DFT results

[r2SCAN+rVV10 with HSE06 band edges] NiGe(101) (Pnma) contact to TlInSe2(100) (I4/mcm) (remark: this method failed a lab check: a barrier's change between two metals on one substrate): n-type Schottky barrier height = -0.0406 eV, p-type Schottky barrier height = 0.989 eV
[HSE06] Ti5LaSr4O15 [#12]: maximum absolute local magnetic moment on Ti (atomic-sphere integration) = 0.13 μB
[PET-MAD-S 1.6+D3(BJ) (machine-learned potential)] Li4Tl2Al2Se3S5 [P1]: mean atomic volume = 22.5 Å3/atom
[LDA] VCu2 [Cmcm]: electronic DOS in a window of about ±0.2 eV centered on the Fermi energy = 0.873 states/eV per atom
[r2SCAN+U+rVV10 shifted to the HSE06 gap] KIn2TiBr6 [P-1]: static refractive index n(0) = 2.03, optical dielectric constant = 4.10, n at 589 nm = 2.14, static electronic birefringence = 0.061, optical anisotropy Δn (589 nm) = 0.088, direct-transition absorption onset at α = 1 × 10⁴ cm⁻¹ = 2.47 eV
[r2SCAN] Ga3In3PtGe2 [#189]: magnitude of e²qQ/h at the Ga site = 14.2 MHz, maximum gallium nuclear quadrupole resonance (NQR) frequency = 8.19 MHz, principal component of the electric field gradient at the germanium site = 1.19 ×10²¹ V/m², electric field gradient asymmetry η at the germanium nucleus = 0.00, magnitude of e²qQ/h at the Ge site = 5.64 MHz, maximum germanium nuclear quadrupole resonance (NQR) frequency = 0.940 MHz
[PBEsol] Fe2CoNi3 [P-3m1]: lattice constant a = 2.461 Å, lattice constant c = 12.16 Å, mass per unit volume = 9.024 g/cc, mean distance to the closest neighbouring atom = 2.460 Å, separation of the closest pair of atoms = 2.460 Å
[PBEsol+DMFT] LiFeBa2 [#160] (remark: not the ground state): calculated energy gap = 0.00 eV
[r2SCAN] AgSbSeS [P4/mmm]: mean Bader charge on silver atoms = 0.42 e, mean Bader charge on antimony atoms = 1.04 e, mean Bader charge on selenium atoms = -0.63 e, mean Bader charge on sulfur atoms = -0.83 e
[r2SCAN] SrAuF4 [I4/mcm]: rigidity modulus = 22.5 GPa, modulus of elasticity = 60.9 GPa, Poisson's ratio = 0.35, mass per unit volume = 6.30 g/cc, bulk modulus = 68.6 GPa, universal anisotropy factor A_U = 0.22
[PBEsol] NbSr2O4(001) [#139]: E_surf = 0.83 J/m2
[HSE06] ordered Cd0.8Zn0.2Te [#160], antisite Te on the Zn sublattice: (2+/1+) thermodynamic transition level above the valence band edge = 0.07 eV, (2+/1+) thermodynamic transition level below the conduction band edge = 1.50 eV, (1+/0) thermodynamic transition level above the valence band edge = 0.29 eV, (1+/0) thermodynamic transition level below the conduction band edge = 1.29 eV, (0/1−) thermodynamic transition level above the valence band edge = 1.41 eV, (0/1−) thermodynamic transition level below the conduction band edge = 0.17 eV
[r2SCAN+U] Ce5C2Br9 [#62]: mean atomic volume = 29.2 Å3/atom [observed: volume = 28.31 Å³/atom (293 K, diffraction)]
[r2SCAN+rVV10] amorphous Si:H (43 at.% H, ρ = 1.706 g/cm³) (remark: a learned potential made the glass; this method failed its lab check; its conductivities tend to be low): Allen-Feldman thermal conductivity at 600 K = 0.462 W/(m K)
[r2SCAN+U] RbCr(C2O4)2·2H2O [#12]: mean Bader charge on rubidium atoms = 0.92 e, mean Bader charge on chromium atoms = 1.94 e, mean Bader charge on hydrogen atoms = 0.66 e, mean Bader charge on carbon atoms = 1.73 e, mean Bader charge on oxygen atoms = -1.24 e
[r2SCAN] Rh2TaTi3 [#123]: mean Bader charge on titanium atoms = 1.26 e, mean Bader charge on tantalum atoms = -0.80 e, mean Bader charge on rhodium atoms = -1.49 e